Computed values

orthorhombic magnesium iron fluoride MgFeF4 [No. 65] was studied in r2SCAN+U, where its hole effective mass along c equals 4.5 m_e.
MgSnTe2 [P3m1] (at 300 K) was studied in r2SCAN+rVV10, where its lattice thermal conductivity equals 2.0 W m-1 K-1, its isotopically pure lattice thermal conductivity equals 2.1 W m-1 K-1, its phonon thermal conductivity κ_ph in grains of size 100 nm equals 1.4 W m-1 K-1, its phonon thermal diffusivity D_ph equals 1.7 mm²/s, its isochoric volumetric heat capacity equals 1.18 MJ/(m³ K) and its anharmonic phonon line width in % of frequency (heat-capacity-weighted average) equals 1.6.
Within r²SCAN, orthorhombic intermetallic CoNiBe2 [No. 26] is found to have an elastic shear modulus of 81 GPa and a modulus of elasticity of 212 GPa.
Within r2SCAN+rVV10, hexagonal intermetallic Cs2NaBi [No. 194] is found to have a ΔE_hull of 0.0 meV atom⁻¹, a cohesive energy (E_coh) of 1.84 eV per atom, a ρ of 4.45 g/cm^3 and a SOC-corrected formation energy of -0.525 eV per atom.
tetragonal intermetallic CrFe2Pd9 [No. 123] was studied in r²SCAN, where its N_3d(E_F) of Cr in states/(eV·Cr atom) equals 1.24, its N_3d(E_F) of Fe in states/(eV·Fe atom) equals 0.53 and its N_4d(E_F) of Pd in states/(eV·Pd atom) equals 0.63.
Within HSE06 with spin–orbit coupling, p-type conduction in rhombohedral Ba6AsP3 [No. 146] is found to have a 600 K Seebeck coefficient when doped to 1e+18 carriers per cubic centimeter of 763 uV/K, a 600 K Seebeck coefficient when doped to 1e+19 carriers per cubic centimeter of 565 uV/K, a 600 K Seebeck coefficient when doped to 1e+20 carriers per cubic centimeter of 367 uV/K and a 600 K Seebeck coefficient when doped to 1e+21 carriers per cubic centimeter of 173 uV/K.
Within r²SCAN, cubic zirconium zinc nitride Zr3Zn3N [No. 227] is found to have an incompressibility of 139 GPa.
Within r²SCAN, hexagonal niobium aluminum tin carbide Nb4AlSnC2 [No. 187] is found to have a n(Sn 5p) per atom summed over filled states of 2.7, a normalized first moment of the occupied Sn 5p projected density of states about E_F of -4.00 eV, a n(C 2p) per atom summed over filled states of 3.1 and a normalized first moment of the occupied C 2p projected density of states about E_F of -4.74 eV.
Within r2SCAN+rVV10 with HSE06 band edges, Ge_i in monoclinic Y4GeTe4 [No. 12] (in the growth limit that most favours this defect) (remark: further charges may be stable) is found to have a formation energy with the Fermi level at midgap of 1.00 eV.
Hf_Y in trigonal yttrium fluoride YF3 [No. 165] was studied in r2SCAN with HSE06 band edges (remark: further charges may be stable), where its (+/0) donor level above the valence band equals 8.13 eV, its (+/0) donor level below the conduction band equals 1.89 eV, its (0/2-) transition level above the valence band equals 8.58 eV, its (0/2-) transition level below the conduction band equals 1.44 eV, its (2-/3-) triple acceptor level above the valence band equals 8.90 eV and its (2-/3-) triple acceptor level below the conduction band equals 1.12 eV.
a (110)-oriented orthorhombic intermetallic Nd2Cu2Cd surface [No. 65] (film thickness 4.0 Å) was studied in PBEsol+SOC (remark: doubtful: differences from other cells or methods may come from unequal k-meshes, smearings or other settings), where its N(E) within ~0.2 eV of E_F equals 2.595 states/eV per atom and its maximum absolute m_orb over all atomic sites equals 2.424 μ_B.
Within r2SCAN+rVV10+SOC, rhombohedral intermetallic Ba2AgCuAl6 [No. 166] is found to have an E_form of -0.16 eV per atom.
Within r2SCAN+rVV10, TiMnTe4 [C2/m] is found to have a unit-cell parameter a of 14.40 Å, a b lattice parameter of 3.854 Å, a length of lattice vector c of 6.608 Å, a ρ of 6.235 g/cm^3, a mean nearest-neighbour distance of 2.736 Å and a lattice angle β of the conventional cell of 117.0 °.
tetragonal neodymium scandium silicide Nd2ScSi2 [No. 127] was studied in r²SCAN, where its mean interband ε″ (800–2500 nm) equals 23.
Within r2SCAN+U, monoclinic rubidium chromium hafnium oxide RbCr2HfO8 [No. 12] is found to have a nearest-neighbour bond length d(Cr–O) of 1.60 Å, a nearest-neighbour bond length d(Hf–O) of 2.05 Å and a nearest-neighbour bond length d(Rb–O) of 2.99 Å.
Within r2SCAN with spin–orbit coupling, CdIn4As4Se [R3m] (remark: The undoped crystal's own electrons and holes change the coefficient by 10 μV/K or more up to 10¹⁸ per cm³ at 300 K, up to 10¹⁹ at 600 K and up to 10²⁰ at 900 K, and the second set's often at heavier doping and lower temperature too. Those values, of which some even have their sign reversed, hang on the gap, and on giving electrons and holes the same relaxation time. r2SCAN usually makes a gap too narrow. HSE06 gives these bands a gap of 0.35 eV) is found to have an intrinsic Seebeck coefficient along the a axis at 300 K of -104 uV/K, an intrinsic Seebeck coefficient along the a axis at 600 K of -91 uV/K, an intrinsic Seebeck coefficient along the a axis at 900 K of -87 uV/K, a Seebeck coefficient S_c of the undoped material at 600 K of -148 uV/K and a Seebeck coefficient S_c of the undoped material at 900 K of -142 uV/K.
tetragonal intermetallic Au4Ag2ZnCd [No. 139] was studied in rev-vdW-DF2, where its N(E) within ~0.4 eV of E_F equals 0.289 states/eV per atom.
Within HSE06 with spin–orbit coupling, electrons in Ag2CuAsSe4 [I-4] is found to have a 600 K Seebeck coefficient when doped to 1e+18 carriers per cubic centimeter of -298 uV/K, a 600 K Seebeck coefficient when doped to 1e+19 carriers per cubic centimeter of -167 uV/K and a 600 K Seebeck coefficient when doped to 1e+20 carriers per cubic centimeter of -121 uV/K.
Within HSE06, EuAgSeF [P4/nmm] is found to have a calculated E_g^dir of 1.15 eV. In the lab, it shows a band gap of 2.11 eV (powder, diffuse reflectance spectroscopy).
Within r²SCAN, tetragonal intermetallic LaSc4 [No. 87] is found to have an electric field gradient V_zz at La of -1.96 ×10²¹ V/m², a η of the EFG at La of 0.00, an abs(C_Q) for La of 9.77 MHz, a frequency of the uppermost La NQR line of 2.09 MHz, an electric field gradient V_zz at Sc of 2.14 ×10²¹ V/m² and a η of the EFG at Sc of 0.23.
monoclinic intermetallic Pd5Sn [No. 12] ((010) biaxial strain, ε = +3%) was studied in HSE12s, where its calculated bandgap energy equals 0.00 eV.
SrCaAu4 [P6/mmm] was studied in r²SCAN, where its average volume per atom equals 24.0 Å3/atom.
A 2D form of monoclinic HfSn2S2Se4 [No. 12] (number of layers: 2) was studied in HSE06+D3, where its calculated direct band gap equals 1.592 eV.
Within r²SCAN, trigonal BaPtSbO6 [No. 149] is found to have a Pt-site μ_spin magnitude (incl. SOC) of 0.29 μ_B and a net spin moment μ_S from a spin-orbit calculation of 0.91 μB per formula unit.